DFT results

formula, symmetry, system, method, remark, result, measured
potassium lithium beryllium arsenide KLiBe2As2, "P-3m1, trigonal", -, r2SCAN shifted to the HSE06 gap, -, long-wavelength limit of the optical refractive index n∞ 2.70; ε_inf 7.28; refractive index at 589 nm 3.16; zero-frequency electronic birefringence Δn(0) 0.217; 589 nm birefringence 0.358; photon energy at which the direct absorption coefficient reaches 1 μm⁻¹ 2.37 eV, -
Ag2Al2TeS3, "C2, monoclinic", "point defect V(Al), at the allowed chemical potentials that minimize its formation energy", r2SCAN with HSE06 band edges, -, E_form at the VBM (q = -3) 7.34 eV, -
tungsten molybdenum boride WMo3B4, "Amm2, orthorhombic", -, DFT-r2SCAN, -, mean imaginary part of the interband dielectric function from 800 to 2500 nm 37, -
PbSnTe2, R-3m, -, r2SCAN+rVV10, -, "r2SCAN-BTE κl ∥ a at room temperature 1.15 W/mK; κL along b at room temperature (r2SCAN, phonon BTE) 1.15 W/mK; κL along c at room temperature (r2SCAN-BTE) 1.11 W/mK; phonon mean free path at 50% cumulative lattice thermal conductivity at room temperature (BTE, r2SCAN) 3.0 nm; isotopically pure average lattice thermal conductivity at room temperature (r2SCAN, BTE) 1.14 W/mK; four-phonon scattering fraction for heat-carrying modes at room temperature from the Boltzmann transport equation with r2SCAN 19.0 %", "Pb0.5Sn0.5Te (alloy, Fm-3m): thermal conductivity 0.77 W/(m K) (295 K, less the electrons' part)"
rhodium tungsten oxide Rh2WO6, "P4_2/mnm, tetragonal", -, DFT-r2SCAN, -, ε2^inter(0.5 eV) 0.32; ε2^inter(0.75 eV) 0.28; ε2^inter(1 eV) 0.28; ε2^inter(1.25 eV) 1.2; ε2^inter(1.5 eV) 3.8; ε2^inter(2 eV) 9.4, -
In14SnBi intermetallic, "P4/mmm, tetragonal", -, DFT-r2SCAN, -, DOS at EF 0.44 per eV per atom, -
thallium lead zirconium sulfide Tl2PbZrS4, "C2/c, monoclinic", -, r2SCAN+rVV10 and r2SCAN, -, effective LO phonon energy ħω_LO 28 meV, -
scandium tungsten nitride ScWN3, "P2_1/m, monoclinic", point defect Sc(W), r2SCAN with HSE06 band edges, further charges may be stable, "zero-phonon line for electron capture in charge state -2 1.33 eV; structural relaxation energy after a defect of charge -2 captures an electron 0.61 eV; avg. phonon energy (e⁻ capture at q = -2) 57 meV; lower limit of the Huang-Rhys parameter for electron capture at q = -2 10.8; classical NMP barrier (e⁻ capture, initial charge state -2) 0.21 eV; peak photon energy emitted if electron capture by the -2 charge state is radiative 0.71 eV", -
Cs4PoO5, "I4, tetragonal", -, r2SCAN shifted to the HSE06 gap, -, long-wavelength limit of the optical refractive index n∞ 1.82; ε_inf 3.31; refractive index at 589 nm 1.88; zero-frequency electronic birefringence Δn(0) 0.108; 589 nm birefringence 0.139; photon energy at which the direct absorption coefficient reaches 1 μm⁻¹ 3.03 eV, -
lanthanum tin selenide La6SnSe5, "C2/m, monoclinic", -, r2SCAN+rVV10, -, optical reflectivity R at 450 nm 26 %; optical reflectivity R at 550 nm 27 %; optical reflectivity R at 633 nm 32 %; optical reflectivity R at 650 nm 32 %, -
MgPd6Cu5 intermetallic, "Immm, orthorhombic", -, DFT-r2SCAN, -, DOS at EF 0.25 per eV per atom, -
copper indium gallium sulfide Cu2InGaS4, "I-4, tetragonal", "point defect Si(Ga), at the allowed chemical potentials that minimize its formation energy", r2SCAN with HSE06 band edges, -, E_form at the VBM (q = +1) -0.50 eV; E_form at the VBM (q = 0) 1.15 eV, -